Computed values

CuPt-ordered InAlP2 [R3m]
functional: GGA-PBE
calculated band gap: 1.39 eV
measured: In0.5Al0.5P (zincblende random alloy, F-43m): smallest direct gap = 2.6 eV (film, low-temperature optical absorption)

LiLuO2 [P21/c]
functional: HSE
calculated band gap: 5.86 eV

PtBr2 [I41/a]
functional: r2SCAN+rVV10
calculated band gap: 1.39 eV

Ba3SrSn3Si [Imm2]
functional: r²SCAN
calculated band gap: 0.00 eV

KPt4As2 [Amm2]
functional: r²SCAN
calculated band gap: 0.00 eV

monoclinic Ag2CO3
functional: HSE
calculated band gap: 2.06 eV
measured: band gap = 2.5 eV (monoclinic)

In2SeS [R3m]
functional: HSE
calculated band gap: 1.79 eV

NbRhP [Pnma]
functional: r²SCAN
calculated band gap: 0.00 eV
measured: band gap = 0 eV (C37 (Co2Si type), a metal, no gap)